{"formula": "MnCN2", "sg": "R-3m", "case": "(10-14) surface, ending in N over MnC", "xc": "r2SCAN", "site-projected magnetic moment of the outermost Mn atoms [μB]": 3.80}
{"formula": "InCrO3", "sg": "R-3", "xc": "r2SCAN+U", "m(Cr) [μB]": 2.47, "measured": "InCrO3 (Pnma): ordered moment 2.5 μB (for Cr, 1.5 K, neutron powder diffraction)"}
{"formula": "Pb4 Si1 Sn5", "sg": "Cm", "xc": "r2SCAN", "calculated E_gap [eV]": 0.00}
{"formula": "At2 Pb1", "sg": "P6₃mc", "case": "+2.4% [112̄0] uniaxial strain, lateral dimensions fixed", "xc": "LDA", "min. optical phonon freq. at Γ (imag. as negative) [cm-1]": 12.85}
{"formula": "xifengite (Fe₅Si₃)", "xc": "r2SCAN", "crystal density [g/cm3]": 6.62, "formation energy with respect to competing phases [meV per atom]": 6, "cohesion energy [eV atom⁻¹]": 4.91, "total DOS at the Fermi energy [per eV per atom]": 0.57, "measured": "density 6.55 g/cm³ (hexagonal)"}
{"formula": "Ga2 Si1 Sr2", "sg": "C2/m", "xc": "r2SCAN", "volume per atom [Å³ per atom]": 26.6}
{"formula": "Ba1 O3 Zn2", "sg": "Cmc2₁", "xc": "r2SCAN", "crystal density [g/cm3]": 5.86, "formation energy with respect to competing phases [meV per atom]": 8, "cohesion energy [eV atom⁻¹]": 4.27}
{"formula": "In5 Nb2", "case": "(100) slab, t ≈ 10 Å, outermost In atoms replaced with Ga", "xc": "r2SCAN", "work function φ [eV]": 4.13}
{"formula": "Pd4Pt4Cu", "sg": "I4/mmm", "xc": "r2SCAN", "plasma frequency [eV]": 5.49, "r.m.s. Fermi speed [×10⁵ m/s]": 3.61, "ρ_0 × λ [×10⁻¹⁶ Ω m²]": 7.01, "minimum plasma energy ħω_p [eV]": 5.43, "largest intraband plasma frequency [eV]": 5.51, "product of bulk resistivity and mean free path (ρ_0λ) along the optimal axis [×10⁻¹⁶ Ω m²]": 6.95}
{"formula": "O6 Rb1 Sb1 Se1", "sg": "P312", "xc": "r2SCAN", "electron effective mass in the ab plane [m0]": 0.50, "m_e*[001] [m0]": 0.98}
{"formula": "Am1 Cs1 Mn1 Se3", "sg": "Cmcm", "xc": "r2SCAN+rVV10", "total magnetic moment per atom [μB per atom]": 0.00}
{"formula": "Ge2 Pd1 Pt1 Sr1", "sg": "I4̄m2", "xc": "r2SCAN", "plasma frequency [eV]": 5.15, "r.m.s. Fermi speed [×10⁵ m/s]": 6.26, "ρ_0 × λ [×10⁻¹⁶ Ω m²]": 12.0, "minimum plasma energy ħω_p [eV]": 4.95, "largest intraband plasma frequency [eV]": 5.25, "product of bulk resistivity and mean free path (ρ_0λ) along the optimal axis [×10⁻¹⁶ Ω m²]": 10.9}
{"formula": "Al1 As3 In3 P1", "sg": "R3m", "case": "+3% uniaxial strain parallel to [11̄00]", "xc": "HSE06", "mean lateral strain ε_lat [%]": -0.751}
{"formula": "largely disordered La₃Ru gate on HfSiO₄, with 7 interfacial O atoms per nm²", "xc": "r2SCAN with HSE06 band edges", "remark": "a learned potential made the glass; doubtful", "hole barrier height [eV]": 5.097}
{"formula": "F3 Na2 O8 P1 S1 V2", "sg": "F222", "xc": "r2SCAN+U", "calculated E_gap [eV]": 1.64}
{"formula": "Mg2 O6 Te1 Zn1", "sg": "R3", "case": "absolute temperature 300 K", "xc": "r2SCAN", "median mean free path of heat-carrying phonons [nm]": 55, "median group velocity of heat-carrying phonons [km s⁻¹]": 3.7, "median relaxation time τ of the heat carriers [ps]": 13}
{"formula": "Cd1 O8 Pb1 Tl4", "sg": "R3m", "xc": "r2SCAN", "volume per atom [Å³ per atom]": 16.0}
{"formula": "Ba2 F2 Fe2 O1 Se2", "sg": "I4/mmm", "xc": "r2SCAN", "maximum spin moment within an atomic sphere [μB]": 3.28, "energy of the lowest competing magnetic order relative to the lowest altermagnetic order [meV per magnetic atom]": -46}
{"formula": "Al1 P1 S1 Zn1", "case": "(112̄0) slab, ≈13-Å-thick layer, indices in the ordered crystal's lattice basis", "xc": "r2SCAN", "electron affinity [eV]": 3.88}
{"formula": "Mo1 N1 Ta1", "sg": "P4/nmm", "case": "single aluminum impurity atom", "xc": "r2SCAN", "remark": "it replaces Ta; with a chemical potential of -1.63 eV for the replaced atom", "solution enthalpy referenced to the pure solute element [eV]": -0.52}
{"formula": "Nb14 Pt1 Ru1", "sg": "Cmmm", "xc": "r2SCAN", "remark": "metallic, and in good metals electrons carry most of the heat", "bulk-to-shear modulus ratio": 3.81, "longitudinal sound velocity v_L [km s⁻¹]": 5.24, "transverse elastic wave velocity v_t [km s⁻¹]": 2.31, "average elastic wave velocity v_m [km s⁻¹]": 2.61, "Debye temperature T_D [K]": 299, "minimal lattice thermal conductivity (k_min) [W/m-K]": 0.82}
{"formula": "RbRuCl6", "sg": "R-3m", "xc": "r2SCAN+SOC", "orbital magnetic moment of ruthenium with spins along c [μB]": 0.010, "orbital magnetic moment of chlorine with spins along c [μB]": 0.006}
{"formula": "Al4 Ba1 O12 Sb2", "sg": "I4/m", "xc": "r2SCAN", "max. polar LO freq. [cm-1]": 844}
{"formula": "Ba3 Ca1 Cu6 La2 O13", "sg": "Cm", "xc": "r2SCAN", "energy above hull (E_hull) [meV per atom]": 22, "cohesion energy [eV atom⁻¹]": 5.12, "crystal density [g/cm3]": 6.15}
{"formula": "Cs3CeY2Te6", "sg": "C2/m", "xc": "r2SCAN+rVV10", "volume per atom [Å³ per atom]": 40.0}
{"formula": "Sc5Ni2Sn", "sg": "I4/mcm", "xc": "r2SCAN", "maximum ρλ over the transport axes [×10⁻¹⁶ Ω m²]": 26.8, "spin polarization of the current [%]": 6}
{"formula": "Br4 Ce1 H2 Y1", "sg": "P6̄m2", "xc": "HSE06", "calculated E_gap [eV]": 3.94}
{"formula": "vanadium pentoxide", "sg": "C2/m", "xc": "r2SCAN+SOC", "magnitude of the valence-band spin splitting [meV]": 0.00, "linear spin-splitting coefficient for holes [eV Å]": 0.00, "CB spin splitting [meV]": 0.00, "CB spin-splitting coefficient α [eV Å]": 0.00}
{"formula": "S3 Sb4 Se3", "sg": "P2₁/m", "xc": "r2SCAN+SOC", "remark": "The undoped crystal's own electrons and holes change the coefficient by 10 μV/K or more up to 10¹⁸ per cm³ at 900 K, and the second set's often at heavier doping and lower temperature too. Those values hang on the gap, and on giving electrons and holes the same relaxation time. r2SCAN usually makes a gap too narrow. HSE06 gives these bands a gap of 1.47 eV", "intrinsic S at 600 K [μV/K]": -582, "intrinsic S at 900 K [μV/K]": -429}
{"formula": "Eu1 I4 La1", "sg": "C2/c", "xc": "r2SCAN+rVV10", "energy above hull (E_hull) [meV per atom]": 0.0, "cohesion energy [eV atom⁻¹]": 3.83, "crystal density [g/cm3]": 5.79}
{"formula": "C2 Ge1 Si5", "sg": "Pmm2", "case": "+1.2% uniaxial strain parallel to [100]", "xc": "PBEsol", "DOS within ~0.2 eV of E_F [states/eV per atom]": 0.122, "energy relative to the unstrained structure [meV per atom]": 0.495, "stress along the uniaxial loading direction (positive for tension) [GPa]": 0.692}
{"formula": "TiSe3", "sg": "P21/m", "case": "(10-1) surface", "xc": "r2SCAN+rVV10", "specific surface energy [J/m²]": 0.27}